What is the atomic electron affinity of silicon (Si)? It is 1.39 eV. The atomic electron affinity of rhenium (Re) is 0.060 eV. The atomic electron affinity of magnesium (Mg) is not positive, as its atom forms no stable anion. The atomic electron affinity of gold (Au) is 2.31 eV.